* monoclinic InTeCl in Pm: optB86b-vdW ΔH_f -0.71 eV per atom
* tetragonal Nb₂N in I4₁/amd: r2SCAN meta-GGA ΔH_f -0.95 eV per atom; vs experimental value: Nb2N (phase not stated): formation enthalpy = -59.9 kcal/mol (298 K)
* hexagonal NbC(101̄0) surface in P6₃/mmc, slab thickness = 5.4 Å: r2SCAN meta-GGA density of states within about 0.2 eV of the Fermi energy 0.408 states/eV per atom
* DyOBr in P4/nmm: r2SCAN+D4 volumetric mass density 7.05 g/cm^3, formation energy ΔE_cp relative to the most competing phases -109 meV/atom
* ZnAu2O4 in Fddd: HSE06 hybrid DFT theoretical bandgap 2.52 eV
* monoclinic FeNiP₄ in P2₁: r2SCAN meta-GGA ΔH_f -0.41 eV per atom
* hexagonal W₂IrB₇ in P6̄m2: r2SCAN meta-GGA total magnetic moment per atom 0.00 Bohr magnetons per atom
* trigonal PbMnFe₄O₈ in P31m: r2SCAN+U volumetric mass density 5.62 g/cm^3, formation energy ΔE_cp relative to the most competing phases 83 meV/atom
* S-phase MgCuAl₂, Li incorporated on the Cu sublattice, 25% Li-doped: PBE+D3 density of states within about 0.4 eV of the Fermi energy 0.271 states/eV per atom
* wurtzite BP in P6₃mc, at 16 gigapascals: DFT (PBEsol) elastic stiffness c33 570.3 GPa, elastic stiffness c44 141.5 GPa, polycrystalline Poisson's ratio ν (Hill average) 0.187, v_L (polycrystal) 11.98 km/s, transverse wave speed c_T in a polycrystalline solid 7.436 km/s, Debye temperature derived from elastic moduli 1109 K; vs experimental value: BP (F-43m) at ambient pressure: Poisson's ratio = 0.19; BP (sphalerite, F-43m) at ambient pressure: Debye temperature = 980 K (approximate)
* tetragonal PdPt₃S₄ in P4₂/m: r2SCAN+rVV10 theoretical bandgap 0.49 eV
* monoclinic Be₃B₂O₆ in C2: r2SCAN meta-GGA volumetric mass density 3.16 g/cm^3, E_coh 6.44 eV per atom
* cubic ScAgSn in F4̄3m: r2SCAN meta-GGA volumetric mass density 6.63 g/cm^3, formation energy ΔE_cp relative to the most competing phases 21 meV/atom, E_coh 3.86 eV per atom, DOS at E_F 0.12 per eV per atom
* cubic Ag₂O(1 1 1) surface, slab thickness = 5.4 Å: HSE06+D3(BJ) theoretical E_g^dir 1.635 eV; vs experimental value: bulk Ag2O (Pn-3m): band gap = 1.46 eV
* tetragonal Ba₂SrSn₂O₇ in I4/mmm: r2SCAN with independent particles and HSE06's gap electronic contribution to the relative permittivity at the independent-particle level 3.73, Abbe number V_d 35.9, polarization anisotropy of the absorption onset 0.02 eV, α(589 nm) 0.00 per μm
* tetragonal LiZrIn₂ in P4/mmm: PBEsol with the coupling to phonons γ 8.27 mJ/(mol K²)
* Ni3SnP6 in C2/c: r2SCAN meta-GGA volumetric mass density 4.84 g/cm^3, formation energy ΔE_cp relative to the most competing phases 125 meV/atom, E_coh 4.02 eV per atom
* tetragonal PbO in P4/nmm, 2D slab, thickness of 3 layers: rVV10 cleavage energy 0.46 J/m^2
* orthorhombic NaReO₄ in Cmcm: r2SCAN+rVV10 volumetric mass density 4.86 g/cm^3, formation energy ΔE_cp relative to the most competing phases 30 meV/atom, E_coh 5.39 eV per atom; vs experimental value: NaReO4 (I41/a): density = 5.39 g/cm³ (298 K)
* monoclinic Li₂CO₃: HSE06 hybrid DFT volume per atom 9.8 Å^3/atom; vs experimental value: volume = 9.88 Å³/atom (diffraction)
* hexagonal Mo₂P₃ in P6̄m2: a learned potential, quasi-harmonic to first order, on a structure that the potential relaxed and DFT didn't coefficient of linear thermal expansion parallel to c at 300 K (machine learning force field) 3.9 ×10⁻⁶ K⁻¹
* trigonal SrBrCl in P3m1: r2SCAN+rVV10 volumetric mass density 3.33 g/cm^3, formation energy ΔE_cp relative to the most competing phases 121 meV/atom, E_coh 4.17 eV per atom
* rhombohedral TaS₂ in R3̄m, 2D slab, thickness of 2 layers: DFT-LDA cleavage energy 0.35 J/m^2
* cubic Ni₃MnO₄ in Pm3̄m: r2SCAN+U maximum local magnetic moment 4.16 μ_B, net magnetization 0.00 T, min(E_non-FM) − E_FM -84 meV per magnetic atom